{"formula": "PtTa", "sg": "#129", "xc": "r2SCAN", "cell length a [angstrom]": 3.346, "cell parameter along the c axis [angstrom]": 5.969}
{"formula": "olivine FeLiPO4", "xc": "HSE06", "cell length a [angstrom]": 10.343, "cell parameter along the b axis [angstrom]": 6.004, "cell parameter along the c axis [angstrom]": 4.689, "observed": "a = 10.324, b = 6.006, c = 4.69 Å (293 K, diffraction, on the paper's own axes)"}